First-principles data

1. CV6Zn2 in I4/mmm: PET-OMat-S (machine-learned potential) Voigt–Reuss–Hill shear modulus 61.49 GPa, Hill Young's modulus E_H 165.2 GPa, ν_H 0.343, longitudinal sound velocity v_l (polycrystalline) 6.349 km s⁻¹, isotropic aggregate V_S 3.102 km s⁻¹, Θ_D (elastic) 441.8 K
2. chromium orthovanadate in C2/m: r2SCAN+U mean net atomic charge of Cr from Bader analysis 1.94 e, mean net atomic charge of V from Bader analysis 2.34 e, mean net atomic charge of O from Bader analysis -1.07 e
3. B6O13Zn4 in I-43m, nitrogen incorporated on the oxygen sublattice (N_O), site at 0 0 0, multiplicity 2, Wyckoff letter a: r2SCAN with HSE06 band edges number of unpaired electrons in the 0 charge state 1, number of unpaired electrons in the -1 charge state 0.00
4. InP3Si in Pnma, oxygen incorporated on the phosphorus sublattice (O_P), 4c lattice site at (0.13, 0.25, 0.1) in reduced coordinates: r2SCAN with HSE06 band edges (0/1+) charge transition level above the VBM 0.49 eV, (0/1+) charge transition level below the CBM 0.01 eV
5. 2H-WSe2 in P63/mmc: HSE06 formation energy per atom -0.63 eV per atom [observed: formation enthalpy -190 kJ/mol (at 298 K)]
6. Cu2InSr2 in Cmmm: r2SCAN unsigned quadrupole coupling constant (QCC) of Cu 27.3 MHz, frequency of the uppermost Cu NQR line 13.8 MHz, main component V_zz of the EFG tensor at In -7.99 ×10²¹ V/m², η_Q(In) 0.08, unsigned quadrupole coupling constant (QCC) of In 149 MHz, frequency of the uppermost In NQR line 24.8 MHz
7. AlMn2Zn6 in Fmmm: r2SCAN Mn 3d orbital occupancy per atom 5.9, barycentre of the filled part of the Mn 3d band referenced to the Fermi energy -2.62 eV, Zn 3d orbital occupancy per atom 10, barycentre of the filled part of the Zn 3d band referenced to the Fermi energy -7.80 eV, Al 3p orbital occupancy per atom 3.3, barycentre of the filled part of the Al 3p band referenced to the Fermi energy -3.98 eV
8. Ca2PdRh4Sb3 in P-4m2: r2SCAN absorption cross section per unit volume of a small sphere in water from 400 to 700 nm 22 μm²/μm³, absorption cross section per unit volume of a small sphere in water from 700 to 1350 nm 6.1 μm²/μm³
9. Mn4Se2S3 in C2/m: r2SCAN net spin moment 0.00 Bohr magnetons per atom
10. Cl4GaHg in P-1, uniaxial strain ε = +2.4% along [100]: GW (G0W0@r2SCAN) calculated band gap E_g 5.24 eV
11. AlIn2O6V in R3: LAK net spin moment 0.20 Bohr magnetons per atom
12. IGZO in P2/m, hydrogen–tin complex (H_i–Sn_In), ordered alloy: HSE06 M_tot (q = +2) 0 μB
13. manganese ditelluride in P-3m1: LDA density of states N(E) averaged over approximately E_F ± 0.2 eV 0.784 states/eV per atom, average band velocity magnitude at E_F 3.211 10⁵ m/s, spin polarization near the Fermi level -50.54 %, largest local spin magnetic moment μ_spin 2.237 μB, Voigt–Reuss–Hill shear modulus 19.41 GPa, Hill Young's modulus E_H 50.81 GPa [observed: MnTe2 (cubic, Pa-3): ordered moment 5 μB (for Mn, 4.2 K)]
14. O12Tl2U3W in P-1: r2SCAN+U mean atomic volume 18.8 Å³ per atom
15. Au2CaY3 in Pmc21: r2SCAN interband contribution to ε_2 at 0.5 eV 58, interband contribution to ε_2 at 0.75 eV 35, interband contribution to ε_2 at 1 eV 22, interband contribution to ε_2 at 1.25 eV 18, interband contribution to ε_2 at 1.5 eV 18, interband contribution to ε_2 at 2 eV 15
16. BiGaAlSe4 in P4/nnc: r2SCAN+rVV10 shifted to the HSE06 gap direct optical absorption onset E_onset at 1 μm⁻¹ 3.01 eV, calculated E_onset − E_g 0.11 eV, direct optical absorption onset E_onset at 10 μm⁻¹ 3.11 eV, direct contribution to the absorption coefficient at 589 nm 0.00 per μm, ideal solar cell efficiency for a 0.5 μm thick absorber with direct absorption only 4.6 %
17. Ti2VCN2 in I4/mmm, neutral V vacancy, 30-atom cell, from the pure elements: r2SCAN E_form 3.55 eV
18. CsSb in P212121: r2SCAN+rVV10 mean atomic volume 46.3 Å³ per atom [observed: volume 46.16 Å³/atom (diffraction)]
19. CuHTe in P-1: r2SCAN+rVV10 unsigned quadrupole coupling constant (QCC) of H 0.221 MHz, frequency of the uppermost H NQR line 0.166 MHz, main component V_zz of the EFG tensor at Te 32.0 ×10²¹ V/m², η_Q(Te) 0.09
20. Ca2Ni0.75Co0.25WO6 in P21/c, random-alloy phase: r2SCAN+U alloy formation energy relative to the end members 0.2 meV per atom, ΔH_mix/[x(1 − x)] 0.008 eV per shared site, D_calc 6.03 g cm⁻³, relative volume deviation from Vegard's law 0.0 %
21. HfO6Pd2 in P-31m: AK13 (remark: doubtful) average electron effective mass 0.70 m0
22. Ba4SSe3 in Cmmm, +2.4% biaxial strain in the (100) plane: r2SCAN+SOC elastic strain energy 9.415 meV per atom, avg. in-plane stress (+ = tension) 1.705 GPa
23. Mn2Co3Si in P63/mmc, double counting: fixed, bands: pbesol, kelvin: 600: PBEsol+DMFT at 600 K with a fixed double counting share of the density of states projected onto magnetic ions at the poorer gap edge in dynamical mean-field theory (0 if there is no gap or a wide band sets it) 0.00 %, average long-lived magnetic moment of the Mn atoms from DMFT 3.47 μB
24. BiCrO9Se3 in P212121: r2SCAN+U convex hull distance ΔE_hull 0.0 meV per atom, D_calc 5.11 g cm⁻³, ΔH_f (incl. SOC) -1.261 eV per atom
25. HgS2Zn in Pmn21: r2SCAN average volume of mercury atoms by Bader partitioning 24.1 Å^3, average volume of zinc atoms by Bader partitioning 13.6 Å^3, average volume of sulfur atoms by Bader partitioning 26.2 Å^3
26. AlAs2Ga3N2 in R3m, at the lattice parameters of Ga3AlN2P2: LDA density of states N(E) averaged over approximately E_F ± 0.2 eV 0.122 states/eV per atom
27. Ca3Ga2Sb4 in C2/c: HSE06 calculated band gap E_g 0.29 eV
28. TaPd in P4/mmm, (101) surface, 11.5 Å film: r2SCAN calculated band gap E_g 0.00 eV
29. Co2Cu4La3 in C2/m: r2SCAN La 5d orbital occupancy per atom 2.4, barycentre of the filled part of the La 5d band referenced to the Fermi energy -2.17 eV, La 4f orbital occupancy per atom 0.2, barycentre of the filled part of the La 4f band referenced to the Fermi energy -1.71 eV, Co 3d orbital occupancy per atom 7.9, barycentre of the filled part of the Co 3d band referenced to the Fermi energy -1.79 eV
30. C15H16O3S in Pc: r2SCAN+rVV10 average electron effective mass 3.50 m0
31. trigonal Te(10-10) with a cubic LuRh2(110) overlayer: r2SCAN+rVV10 shortest film–substrate distance 2.58 angstrom, interfacial dipole energy -0.30 eV
32. HgMg6MnO8 in P4/mmm: r2SCAN+U (remark: without scattering by spins) a-axis lattice thermal conductivity κ_lat at room temperature (r2SCAN+U, phonon BTE) 4.30 W/m·K, r2SCAN+U phonon thermal conductivity in the b direction at room temperature from the Boltzmann transport equation 4.30 W/m·K, r²SCAN+U Boltzmann transport lattice thermal conductivity κ_lat along [001] at room temperature 2.62 W/m·K, lattice thermal conductivity along the most conductive direction at room temperature (BTE, r2SCAN+U) 4.30 W/m·K, average lattice thermal conductivity of the isotopically pure crystal at room temperature (BTE, r2SCAN+U) 3.78 W/m·K